First-principles data

MnAl3 (P42/mnm) by PBEsol+DMFT -> linear specific heat coefficient γ 17.072 mJ/(mol K²)
Sr2GaNbO6 (I4/m) by r2SCAN -> constant-volume heat capacity at 50 K 35 J/(mol K), constant-volume heat capacity at 100 K 93 J/(mol K), constant-volume heat capacity at 200 K 165 J/(mol K), constant-volume heat capacity at 298 K 199 J/(mol K), constant-volume heat capacity at 600 K 234 J/(mol K), constant-volume heat capacity at 1000 K 244 J/(mol K)
ScWCr (Imma) by PBEsol+DMFT -> linear specific heat coefficient γ 11.181 mJ/(mol K²)
IrNi3Se8 (P-3m1) by PBEsol+DMFT -> linear specific heat coefficient γ 10.46 mJ/(mol K²)
AgScS2 (P3m1) by r2SCAN -> wavenumber of the lowest-lying optical phonon at the Brillouin zone centre (negative if imaginary) 46.10 cm-1, orientation-averaged linear thermal expansion coefficient αL(300 K) 12.16 10⁻⁶/K, CTE perpendicular to c at 300 K 0.366 10⁻⁶/K, αc at 300 K 35.74 10⁻⁶/K, Grüneisen coefficient at a temperature of 300 K 1.482, 298.15 K entropy 143.64 J/(mol K)
LiPrSn (P63mc) by r2SCAN (remark: 4f levels left out) -> hull distance 0.0 meV atom⁻¹, N(EF) 0.19 per eV per atom, band-structure Sommerfeld coefficient γ_band 1.32 mJ/(mol K²), theoretical density 5.72 g/cc, ΔHf (incl. SOC) -0.770 eV/atom
Sr2HfO4 (P42/ncm) by r2SCAN -> constant-volume heat capacity at 50 K 33.6 J/(mol K), constant-volume heat capacity at 100 K 79.1 J/(mol K), constant-volume heat capacity at 200 K 126.0 J/(mol K), constant-volume heat capacity at 298 K 146.3 J/(mol K), constant-volume heat capacity at 600 K 165.9 J/(mol K), constant-volume heat capacity at 1000 K 171.5 J/(mol K)
AlCo3 (Pm-3m) by PBEsol+DMFT -> linear specific heat coefficient γ 42.04 mJ/(mol K²)
SrYPd4In2 (P-6m2) by r2SCAN -> hull distance 21 meV atom⁻¹, cohesive energy per atom 4.17 eV/atom, N(EF) 0.52 per eV per atom, band-structure Sommerfeld coefficient γ_band 9.76 mJ/(mol K²), theoretical density 7.95 g/cc
Cr3CN(110) slab (Cmcm), 5.3-Å-thick slab by PBEsol+DMFT -> linear specific heat coefficient γ 23.685 mJ/(mol K²)
Sr2Zn4AlSi3 (P-4m2) by r2SCAN -> hull distance 17 meV atom⁻¹, cohesive energy per atom 3.05 eV/atom, N(EF) 0.21 per eV per atom, band-structure Sommerfeld coefficient γ_band 5.1 mJ/(mol K²), theoretical density 4.73 g/cc
Rh4Ni(0001) slab (R-3m), 10.7-Å-thick slab by PBEsol+DMFT -> linear specific heat coefficient γ 31.520 mJ/(mol K²)
CaRhAg (Imma) by PBEsol+DMFT -> linear specific heat coefficient γ 6.204 mJ/(mol K²)
TaVSi (P4/nmm) by PBEsol+DMFT -> linear specific heat coefficient γ 3.927 mJ/(mol K²)
LaCrIrO6 (P-31c) by r²SCAN+U -> vibrational entropy S_vib at T = 50 K 16.2 J/(mol K), vibrational entropy S_vib at T = 100 K 50.4 J/(mol K), vibrational entropy S_vib at T = 200 K 120.6 J/(mol K), vibrational entropy S_vib at T = 298 K 181.8 J/(mol K), vibrational entropy S_vib at T = 600 K 316.8 J/(mol K), vibrational entropy S_vib at T = 1000 K 425.7 J/(mol K)
SrLa2Ag2 (Cmcm) by r2SCAN -> hull distance 45 meV atom⁻¹, cohesive energy per atom 3.26 eV/atom, N(EF) 0.96 per eV per atom, band-structure Sommerfeld coefficient γ_band 11.30 mJ/(mol K²), theoretical density 6.30 g/cc
Tl2BaO2 (R-3m) by r²SCAN+rVV10, harmonic -> upper edge divided by lower edge of the lowest-frequency gap in the r2SCAN phonon spectrum (set to 1 without a gap) 1.22, zero-point energy (r2SCAN) 26.2 meV atom⁻¹, vibrational entropy S_vib at 298 K (r2SCAN) 210.5 J/(mol K)
Cu2Sb2S5 (C2/m), freestanding sheet, 2-layer by PBEsol+DMFT -> linear specific heat coefficient γ 12.474 mJ/(mol K²)
LaNi3 (R-3m) by r2SCAN -> hull distance 23 meV atom⁻¹, cohesive energy per atom 4.71 eV/atom, N(EF) 0.87 per eV per atom, band-structure Sommerfeld coefficient γ_band 8.16 mJ/(mol K²), theoretical density 7.64 g/cc
TlRe3Se4Cl2 (P-1) by r²SCAN+rVV10 -> vibrational entropy S_vib at T = 50 K 56 J/(mol K), vibrational entropy S_vib at T = 100 K 133 J/(mol K), vibrational entropy S_vib at T = 200 K 263 J/(mol K), vibrational entropy S_vib at T = 298 K 353 J/(mol K), vibrational entropy S_vib at T = 600 K 521 J/(mol K), vibrational entropy S_vib at T = 1000 K 647 J/(mol K)
V6C3N (R3) by PBEsol+DMFT -> linear specific heat coefficient γ 24.20 mJ/(mol K²)
CoZn8 (P-62m) by PBEsol+DMFT -> linear specific heat coefficient γ 16.686 mJ/(mol K²)
ordered LaZn2In0.5Ga1.5 (P-4m2) by r2SCAN -> hull distance 17 meV atom⁻¹, cohesive energy per atom 3.02 eV/atom, N(EF) 0.28 per eV per atom, band-structure Sommerfeld coefficient γ_band 3.30 mJ/(mol K²), theoretical density 7.08 g/cc
YScRh (P-62m) by r2SCAN -> hull distance 43 meV atom⁻¹, cohesive energy per atom 5.21 eV/atom, N(EF) 1.28 per eV per atom, band-structure Sommerfeld coefficient γ_band 9.06 mJ/(mol K²), theoretical density 5.97 g/cc
Y2Pd8As (P4/mmm) by r2SCAN -> hull distance 0.0 meV atom⁻¹, cohesive energy per atom 4.79 eV/atom, N(EF) 0.21 per eV per atom, band-structure Sommerfeld coefficient γ_band 5.3 mJ/(mol K²), theoretical density 9.82 g/cc
NiRu3Rh2 (P-1) by r2SCAN -> hull distance 70 meV atom⁻¹, cohesive energy per atom 5.67 eV/atom, N(EF) 1.10 per eV per atom, band-structure Sommerfeld coefficient γ_band 15.54 mJ/(mol K²), theoretical density 11.96 g/cc
trirutile-type MgTa2O6 by r2SCAN -> average atomic volume at 300 K 11.51 A^3/atom, density ρ at T = 300 K 7.73 g/cc, static bulk modulus B0 194 GPa, bulk modulus (0 K) 190 GPa, bulk modulus (300 K) 187 GPa, Cp(300 K) 169.2 J/(mol K) [measured: volume = 11.38 Å³/atom (diffraction), bulk modulus = 205.8 GPa (powder, high-pressure synchrotron X-ray diffraction)]
Y4MgAu (F-43m) by r2SCAN -> hull distance 11 meV atom⁻¹, cohesive energy per atom 3.98 eV/atom, N(EF) 1.07 per eV per atom, band-structure Sommerfeld coefficient γ_band 15.18 mJ/(mol K²), theoretical density 5.56 g/cc, ΔHf (incl. SOC) -0.402 eV/atom
Y2PtAu (Fm-3m) by r2SCAN -> hull distance 71 meV atom⁻¹, cohesive energy per atom 5.43 eV/atom, N(EF) 0.61 per eV per atom, band-structure Sommerfeld coefficient γ_band 5.80 mJ/(mol K²), theoretical density 10.73 g/cc, ΔHf (incl. SOC) -1.087 eV/atom
HfTaMn (I4mm) by r2SCAN -> hull distance 112 meV atom⁻¹, cohesive energy per atom 5.84 eV/atom, N(EF) 0.84 per eV per atom, band-structure Sommerfeld coefficient γ_band 5.94 mJ/(mol K²), theoretical density 13.93 g/cc, ΔHf (incl. SOC) 0.002 eV/atom
MgZrIrIn (F-43m) by r2SCAN -> vibrational entropy S_vib at T = 50 K 14.4 J/(mol K), vibrational entropy S_vib at T = 100 K 46.8 J/(mol K), vibrational entropy S_vib at T = 200 K 99.6 J/(mol K), vibrational entropy S_vib at T = 298 K 135.6 J/(mol K), vibrational entropy S_vib at T = 600 K 202.8 J/(mol K), vibrational entropy S_vib at T = 1000 K 253.2 J/(mol K)
K2AgAuTe2 (P-6m2) by r²SCAN+rVV10 -> constant-volume heat capacity at 50 K 85.8 J/(mol K), constant-volume heat capacity at 100 K 126.6 J/(mol K), constant-volume heat capacity at 200 K 143.4 J/(mol K), constant-volume heat capacity at 298 K 146.4 J/(mol K), constant-volume heat capacity at 600 K 148.8 J/(mol K), constant-volume heat capacity at 1000 K 149.4 J/(mol K)